Computed values

Cu1 Fe5 O24 P6 [R3, rhombohedral] by r2SCAN+U -> hole effective mass in the ab plane 3.4 m_e, m_h* (∥ c) 6.9 m_e
argutite (GeO2) by vdW-DF3-opt1 -> cell volume per atom 10 A^3/atom [observed: volume 9.22 Å³/atom (diffraction)]
La-Rh-Ga compound La3Rh3Ga [Cmcm, orthorhombic] by r²SCAN -> CIELAB lightness 77, CIE 1976 a* coordinate 0.00, CIE 1976 b* coordinate 1, C*_ab 1
thallium barium telluride (Tl2BaTe2) [R-3m, rhombohedral], temperature: 300 by r2SCAN+rVV10 -> κ_L,c(300 K) from DFT (r2SCAN) + phonon BTE 0.70 W/mK
Ga-Al compound Ga4Al3 [P6_3/m, hexagonal] by r²SCAN -> D(E_F) 0.36 per eV per atom
Ba1 O6 Pd1 Te1 [P312, trigonal] by r²SCAN -> most intense Raman peak 584 1/cm, area % of the strongest Raman peak 42, Raman scattering efficiency of the most intense mode 990 ×10⁻⁹ per cm per sr, total Raman scattering efficiency 2400 ×10⁻⁹ per cm per sr, directionally averaged high-frequency permittivity 4.42
Th-Zr-Ag-In compound Th4ZrAgIn2 [I4/mcm, tetragonal], (100) surface by r²SCAN -> electron work function 3.1 eV
KAcSiSe4 [P21/m] by r2SCAN+rVV10 -> hull distance 0.0 meV/atom, cohesive energy per atom 4.43 eV/atom, density 4.89 g/cm3, formation energy with SOC -1.512 eV/atom